Computed values

formula & space group & case & theory & remark & cell volume per atom [Å³ per atom] & experiment \\
\hline
Ga2 In1 La1 Zn1 & Imm2, orthorhombic & - & BLYP & - & 23.8 & - \\
CaMg2Cu4 & I4/mcm & - & r²SCAN & - & 17.2 & - \\
Mn1 Ni2 Pt9 & P4/mmm, tetragonal & - & r²SCAN & - & 14.5 & - \\
Ac1 Bi2 Cs3 Se6 & C2/m, monoclinic & - & r2SCAN+rVV10 & - & 35.0 & - \\
Ga1 Li2 Sc1 Se4 & I-4, tetragonal & - & r2SCAN+D3(BJ)-ATM & - & 24.5 & - \\
Ag1 Ba1 Ca1 Ir1 N1 & Imma, orthorhombic & biaxially strained by +0.5% in the (001) plane & GGA-PBEsol & - & 21.7 & - \\
PbHg2S2Se & Cmc21 & - & SOGGA11 & - & 33.0 & - \\
As5 Ga3 In4 N2 & R3m, rhombohedral & - & r²SCAN & - & 22.3 & - \\
Fe1 Ga2 Hf6 & P-62m, hexagonal & - & GGA-PBEsol & - & 18.6 & - \\
B1 Lu1 P1 Ru2 & Cmcm, orthorhombic & - & HISS & - & 14.3 & - \\
SmRh4Sn6 & I-42m & - & r²SCAN & - & 21.3 & - \\
Ga1 P1 S5 Sr2 & Pnma, orthorhombic & non-spin-polarized & r2SCAN+rVV10 & - & 23.4 & - \\
Cu2InSn2 & C2/c & - & r²SCAN & - & 20.9 & - \\
Ag1 As2 In3 S2 & P-4m2, tetragonal & at 3 gigapascals & r²SCAN & - & 25.3 & - \\
Sn3 Y5 & P63/mcm, hexagonal & - & r²SCAN & - & 28.6 & volume = 28.03 Å³/atom (diffraction) \\
Al2 Zn1 Zr1 & P4/mmm, tetragonal & - & r²SCAN & - & 16.7 & - \\
Ba2MgIn3 & Cm & - & rev-vdW-DF2 & doubtful: the cell isn't fully relaxed & 33.4 & - \\
Co1 Ge2 Hf2 Ni1 Si2 & P1, triclinic & P1 chemical order, 38% hetero-pairs & r²SCAN & - & 14.5 & - \\
Ni5CuSb2 & R3m & R3m order with 25% unlike pairs & GGA-PBEsol & - & 13.4 & - \\
Ce1 Cu2 Si2 & I4/mmm, tetragonal & - & vdW-DF2 & - & 18.1 & volume = 16.59 Å³/atom (198 K, diffraction) \\
ScZn2In & P4/mmm & - & r²SCAN & - & 18.3 & - \\
Ba0.714Sr1.286In2O5 & Ima2, orthorhombic & chemically disordered alloy & r²SCAN & - & 16.1 & - \\
Mg2 O3 Zn1 & I4/mmm, tetragonal & biaxially strained by -0.5% in the (100) plane & MACE-MPA-0 (machine-learned potential) & - & 9.8 & - \\
Ti2InZn & P4/mmm & - & r²SCAN & - & 17.1 & - \\